Calculated properties

Calculations on filled skutterudite LaRu4As12 (Im-3) with r2SCAN meta-GGA yield a modulus of rigidity (G) of 82.1 GPa, a Young's modulus E of 205 GPa, a ν of 0.25, a mass density of 7.68 g/cm^3, a B of 137 GPa and a universal elastic anisotropy (A_U) of 0.03.
Calculations on the (110) facet of HfMoO4 (I41/amd) (film thickness 7.0 Å) with r²SCAN+D3(BJ)-ATM yield a largest local spin magnetic moment μ_spin of 1.344 μB.
With r²SCAN+U, we obtain for Cu4FeAl3O8 (P-3m1) a volume of 10.3 A^3/atom.
Calculations on ZnS (P3m1) with r2SCAN meta-GGA yield a single-crystal elastic constant C11 of 129 GPa, a single-crystal elastic constant C12 of 59.5 GPa, a single-crystal elastic constant C13 of 45.0 GPa, a single-crystal elastic constant C33 of 148 GPa, a single-crystal elastic constant C44 of 30.3 GPa and a single-crystal elastic constant C14 of 0.0 GPa.
With r²SCAN+rVV10, we obtain for In7Se2S7 (P3m1) a bulk modulus B of 37 GPa.
Calculations on electrons in La2OTe2 (Ibam) with HSE06 + SOC yield a Seebeck coefficient α for a doping density of 1e+18/cm³ at 600 K of -453 μV K⁻¹, a Seebeck coefficient α for a doping density of 1e+19/cm³ at 600 K of -265 μV K⁻¹ and a Seebeck coefficient α for a doping density of 1e+20/cm³ at 600 K of -102 μV K⁻¹.
With PBEsol on HSE06 bands, we obtain for electrons in anatase (TiO2) (remark: The power factor isn't converged with the carriers' mesh of wavevectors) an energy of the highest-frequency phonon mode of 112 meV.
With B3LYP, we obtain for a substitutional O impurity at the F site (site 3 of 4) in NaVF4 (P21/c) (1 of 32 replaced) a theoretical gap between the highest occupied and lowest unoccupied levels of 2.424 eV, a net magnetic moment of the simulation cell (spin only) of 15 μB and a largest local spin magnetic moment μ_spin of 1.618 μB.
With r2SCAN meta-GGA, we obtain for FeNiGaAl (Pmmm) an average net Bader charge per Fe atom of -0.81 e, an average net Bader charge per Ni atom of -1.00 e, an average net Bader charge per Ga atom of 0.07 e and an average net Bader charge per Al atom of 1.75 e.
Calculations on K2AgPbF8 (P-1) with r2SCAN meta-GGA yield a saturation magnetisation μ_0M_s of 0.055 T.
Calculations on BaAgP (P-6m2) ([0001] axis strained by -4.5%, remaining dimensions unchanged) with DFT (PBEsol) yield a strain energy per atom of 15.95 meV atom⁻¹ and a uniaxial stress σ (positive in tension) of -4.562 GPa.
Calculations on MnRu2Ga3 (P4/mmm) with r2SCAN meta-GGA yield a ΔH_f of -0.32 eV atom⁻¹.
Calculations on electrons in CdC10N2H8I2 (Cmmm) with r²SCAN + SOC yield a Seebeck coefficient α for a doping density of 1e+18/cm³ at 600 K of -718 μV K⁻¹, a Seebeck coefficient α for a doping density of 1e+19/cm³ at 600 K of -520 μV K⁻¹, a Seebeck coefficient α for a doping density of 1e+20/cm³ at 600 K of -322 μV K⁻¹ and a Seebeck coefficient α for a doping density of 1e+21/cm³ at 600 K of -123 μV K⁻¹.
With r2SCAN meta-GGA, we obtain for Mo3GeSi2 (P4/mmm) (keeping the Ru3GeSi2 lattice) an average nearest-neighbor distance ⟨d_NN⟩ of 2.541 Å and an average distance from the Mo site to its first coordination shell of 2.687 Å.
With r2SCAN meta-GGA, we obtain for La(SeO4)F (C2/m) a zz component of the La electric-field-gradient tensor in its principal axis system of -8.29 ×10²¹ V/m², an asymmetry parameter η of the La EFG tensor of 0.77, a La quadrupolar coupling magnitude of 41.3 MHz, a highest nuclear quadrupole resonance frequency of lanthanum of 8.29 MHz, a zz component of the Se electric-field-gradient tensor in its principal axis system of 3.57 ×10²¹ V/m² and an asymmetry parameter η of the Se EFG tensor of 0.99.
Calculations on PtSn3O5 (P2/m) with r²SCAN+rVV10 yield a mass density of 8.93 g/cm^3, an energy relative to competing phases of 55 meV atom⁻¹, a cohesive energy E_c of 5.07 eV atom⁻¹ and a DOS(E_F) of 0.09 per eV per atom.
Calculations on electrons in ordered Sr0.2Ca0.8Se (C2/m) with r²SCAN + SOC yield a peak relaxation-time-normalized power factor at room temperature of 11 ×10¹⁰ W/(m K² s), a peak relaxation-time-normalized power factor at 600 K of 30 ×10¹⁰ W/(m K² s) and a peak relaxation-time-normalized power factor at 900 K of 52 ×10¹⁰ W/(m K² s).
Calculations on CsPSeS2 (Immm) (absolute temperature 300 K) with r²SCAN+rVV10 yield a median velocity of phonons carrying heat along the worst-conducting direction of 1.0 km/s and a median τ_ph (heat carriers, lowest-κ direction) of 9.3 ps.
Calculations on LiAg3Pb4Te4F4 (I-42m) with r2SCAN meta-GGA yield an average electron effective mass of 0.28 m₀.
With r²SCAN+rVV10, we obtain for InZrTe2 (P-3m1) an Im ε_inter at ħω = 3 eV of 9.0 and an Im ε_inter at ħω = 5 eV of 9.8.
Calculations on a random alloy of LaTixCo1−xO3 (x = 0.25) (Pnma) with r²SCAN+U yield a mean nearest-neighbor Ti–O bond distance of 1.97 Å and a mean nearest-neighbor Co–O bond distance of 2.03 Å.
In experiments on SnS2 (P-3m1), the thermal conductivity is 3.45 W/(m K) (nanostructure, 16 nm, in the basal plane, 295 K, microfabricated thermoelectric measurement platform). Calculations on SnS2 (R-3m) with Boltzmann equation in r²SCAN+rVV10 yield a Wigner coherence term as a fraction of the total lattice thermal conductivity at room temperature (r2SCAN, Boltzmann transport) of 1.00 %, an average relative linewidth ⟨Γ/ω⟩ at room temperature from the r2SCAN phonon Boltzmann equation of 1.90 % and a direction-averaged lattice thermal conductivity κ_L at room temperature from dispersion-corrected r2SCAN of 10.2 W/mK.
With r²SCAN+U, we obtain for Mg14CoVO16 (P4/mmm) (at 300 K) an upper cut-off frequency enclosing 50% of the integrated spectral thermal conductivity κ(ω) of 93 cm^-1 and an upper cut-off frequency enclosing 90% of the integrated spectral thermal conductivity κ(ω) of 318 cm^-1.
With r2SCAN meta-GGA, we obtain for CrCmO4Cl (C2/m) a Cl quadrupolar coupling magnitude of 8.18 MHz and a highest nuclear quadrupole resonance frequency of chlorine of 4.18 MHz.